DFT results

RbBaMoSCl4 (C2/m, #12) was studied in r²SCAN+U+rVV10, where its density equals 3.84 g/cm³.
the potassium copper oxide KCu3O2 (P-3m1, #164) was studied in r²SCAN+rVV10, where its volume equals 17.3 Å³/atom.
AlBPSb (P3m1, #156) was studied in DFT (LDA), where its volume equals 18.9 Å³/atom.
Ga3B5P6O24(PO4)2 (P-4, #81) was studied in DFT-r2SCAN, where its density equals 3.02 g/cm³, its energy above competing phases equals 19 meV/atom and its cohesive energy equals 5.68 eV/atom.
Within DFT-PBEsol, Sc2In2Al3GaN8 (C2/m) is found to have a mean electron mass of 0.36 m_e.
the manganese antimonide Mn3Sb2 (Ibam, #72) was studied in DFT-r2SCAN, where its self-consistent bound on the energy product in r2SCAN equals 60 kJ/m³ and its magnetisation μ0M in r2SCAN equals 0.55 T.
Ca5Zn3 intermetallic (I4/mcm, #140) was studied in r²SCAN+rVV10, where its energy of formation equals -0.18 eV/atom.
Within r²SCAN's bands with HSE06's correction to the gap (with spin-orbit coupling), SmBiO2S (P3m1, #156) (temperature: 300, carriers: holes, doping: 19) (remark: 4f levels left out) is found to have a calculated band gap with spin-orbit coupling of 2.68 eV.
Experimentally, GeO2 (P42/mnm) has a shear modulus of 150.9 GPa (rutile, 293 K, Hill average of single-crystal elastic constants, ultrasonic pulse), a Young's modulus of 378 GPa (tetragonal), a C11 of 337.2 GPa (rutile structure, 298 K), a C12 of 188.2 GPa (single crystal, ultrasonics) and a C13 of 187.4 GPa (single crystal, ultrasonics). rutile GeO2 (P42/mnm) was studied in DFT-PBEsol, where its shear modulus (Hill average) equals 132.4 GPa, its Young's modulus (Hill average) equals 333.2 GPa, its elastic constant C11 equals 290.9 GPa, its elastic constant C12 equals 172.3 GPa and its elastic constant C13 equals 166.7 GPa.
the magnesium zinc sulfide MgZnS2 (I-42d, #122) was studied in DFT-r2SCAN, where its net moment equals 0.00 μB/atom.
Within DFT-r2SCAN, the hafnium vanadium nitride Hf3VN4 (P4/mmm, #123) is found to have a density of states within about 0.2 eV of the Fermi level of 0.312 states/eV per atom and a spin polarisation near the Fermi level of 29.41 %.
Within DFT-r2SCAN, the magnesium nickel hydride MgNi2H6 (Fd-3m, #227) is found to have a density of 3.92 g/cm³, a cohesive energy of 2.71 eV/atom and a states at Fermi level of 0.241 per eV per atom.